Calculated properties

BaMo6Se6 (P-6) by r²SCAN → volume 24.3 Å³/atom
Ga7Hf (Fm-3m) by PBEsol → computed band gap Eg 0.00 eV
MoBa2O4 (I4/mmm) by PBEsol → formation energy from the elements -2.55 eV atom⁻¹
SnCaN2 (P4/nmm), at the lattice parameters of CaZrN2 by HSE06 → computed direct band gap 2.186 eV, 50th-percentile optical transition energy 7.134 eV; vs measured: unstrained SnCaN2 (R-3m): band gap 2.3 eV (UV-vis diffuse reflectance)
In3MgCa3 (C2/m) by r²SCAN → EFG tensor eigenvalue Vzz for Mg 0.75 ×10²¹ V/m², ηQ(Mg) 0.89, absolute value of the nuclear quadrupole coupling constant of magnesium 3.59 MHz, highest-frequency Mg NQR line 0.967 MHz
AgCuZrS3 (Pnma) by r2SCAN shifted to the HSE06 gap → refractive index in the long-wavelength limit 2.93, optical dielectric constant 8.61, real part of the complex refractive index at 589 nm 3.40, long-wavelength Δn 0.358, optical birefringence at 589 nm 0.690, energy at which direct absorption first reaches 1 per micrometre 1.68 eV
Zn4Ir2Ni (I4/mmm) by r²SCAN → C11 216 GPa, C12 142 GPa, C13 144 GPa, C33 273 GPa, C44 111 GPa, C66 115 GPa
AgPd2Sr2 (C2/c) by r²SCAN → mean Bader effective charge QB of Sr 1.32 e, mean Bader effective charge QB of Pd -1.00 e, mean Bader effective charge QB of Ag -0.64 e
K2LiPt2O6 (C2/m) by r²SCAN → K 3p orbital occupancy per atom 5.9, centroid of the occupied K 3p PDOS (EF = 0) -12.90 eV, Pt 5d orbital occupancy per atom 7.5, centroid of the occupied Pt 5d PDOS (EF = 0) -3.90 eV, O 2p orbital occupancy per atom 4.9, centroid of the occupied O 2p PDOS (EF = 0) -3.18 eV
NbNi7As2 (I4/mmm) by r²SCAN → absolute value of the nuclear quadrupole coupling constant of arsenic 21.0 MHz, highest-frequency As NQR line 10.5 MHz
PtMgLa2O6 (P2_1/c), (010) face, top layer 2 O, then La, from the bulk band edges by r²SCAN → surface electron affinity χ 2.83 eV
RhAgNa2Cl6 (Fm-3m) by PBEsol → formation energy from the elements -1.00 eV atom⁻¹
Ba2NF (0001) (R-3m) covered by Ta2AlC (0001) (P6_3/mmc) by r2SCAN+rVV10 → shortest interfacial contact distance 2.01 Å, interfacial dipole 2.42 eV
Ni12TaTi3 (P4/mmm) by r²SCAN → Bader volume averaged over Ti sites 8.9 Å3, Bader volume averaged over Ta sites 12.3 Å3, Bader volume averaged over Ni sites 12.2 Å3
UPbTl2Se4 (P2/m) by r2SCAN+rVV10 shifted to the HSE06 gap → refractive index in the long-wavelength limit 2.91, optical dielectric constant 8.45, real part of the complex refractive index at 589 nm 3.27, long-wavelength Δn 0.046, optical birefringence at 589 nm 0.134, energy at which direct absorption first reaches 1 per micrometre 1.98 eV
Pd15ScLa4 (P4/mmm) by r²SCAN → Bader volume averaged over La sites 18.0 Å3, Bader volume averaged over Sc sites 10.2 Å3, Bader volume averaged over Pd sites 18.5 Å3
Ag3ZrMg2 (P4/mmm) by r²SCAN (remark: metallic, and in good metals electrons carry most of the heat) → B/G ratio 2.34, vl 4.32 km s⁻¹, transverse acoustic velocity 2.26 km s⁻¹, Debye sound velocity vD 2.52 km s⁻¹, Debye temperature 283 K, minimum lattice thermal conductivity κ_min 0.70 W m⁻¹ K⁻¹
wurtzite GaAs (P63mc) by r²SCAN → mean Bader effective charge QB of Ga 0.77 e, mean Bader effective charge QB of As -0.77 e
GaRu5Nb2Si2 (P4/mbm) by r²SCAN → first-neighbor distance r(Ru–Si) 2.31 Å, first-neighbor distance r(Ru–Ga) 2.58 Å, first-neighbor distance r(Nb–Si) 2.68 Å
TiCrBr6 (P-31c) by r2SCAN+U+rVV10 → volume 27.8 Å³/atom
Ca2Pd4SiGeSb2 (Amm2) by r²SCAN → ΘD (elastic) 232.3 K
PbMgCs2Te4 (I-42m) by MS-B86bl → volume 44.1 Å³/atom
B5AlN4As2 (R3) by MACE-MPA-0 (machine-learned potential) → formation energy from the elements -0.38 eV atom⁻¹
Pd2RbO3 (R-3m), at a temperature of 300 K by r²SCAN → third- to second-order force ratio F3/F2 in percent at classical thermal displacements 16, percentage share of four-phonon interactions in the scattering of heat-conducting phonons 9, off-diagonal contribution to lattice thermal conductivity in percent 4
Al5InB2N8 (P3m1) by HSE06 → calculated density 4.042 g/cc, mean nearest-neighbor separation 1.777 Å, length of lattice vector a 3.030 Å, lattice parameter c 19.81 Å, mean distance between the indium site and the 4 closest atoms 2.054 Å
MnSr3Si2O8 (P-3m1) by r2SCAN+U → Mn 3d orbital occupancy per atom 5.2, barycentre of the filled part of the Mn 3d band referenced to the valence band edge Ev -2.07 eV, Si 3p orbital occupancy per atom 0.9, barycentre of the filled part of the Si 3p band referenced to the valence band edge Ev -4.76 eV, O 2p orbital occupancy per atom 5.3, barycentre of the filled part of the O 2p band referenced to the valence band edge Ev -3.32 eV
Y6Cu5Ga (Cmmm) by r²SCAN → Y 4d orbital occupancy per atom 2.2, centroid of the occupied Y 4d PDOS (EF = 0) -2.05 eV, Cu 3d orbital occupancy per atom 9.7, centroid of the occupied Cu 3d PDOS (EF = 0) -3.17 eV, Ga 4s orbital occupancy per atom 1.2, centroid of the occupied Ga 4s PDOS (EF = 0) -6.49 eV
Hg2As3Br (C2/c), at a temperature of 300 K by r2SCAN+rVV10 → frequency ω at which the normalized cumulative κL of 100 nm grains reaches 50% 40 cm⁻¹, frequency ω at which the normalized cumulative κL of 100 nm grains reaches 90% 186 cm⁻¹
Al2CO (R-3m) by MACE-MPA-0 (machine-learned potential) → formation energy from the elements -1.25 eV atom⁻¹
AlZr3N (Cmcm) by r²SCAN → K0 146 GPa
Ag3BiCd2O6 (C2/m), Bi vacancy, in equilibrium with the phases into which the crystal would decompose by r2SCAN with HSE06 band edges → formation energy at the VBM for charge state +1 6.10 eV, formation energy at the VBM for charge state 0 6.59 eV, formation energy at the VBM for charge state -1 7.66 eV
CaCrO5As (C2/c) by r2SCAN+U and HSE06 → highest infrared-active longitudinal optical mode frequency 887 cm⁻¹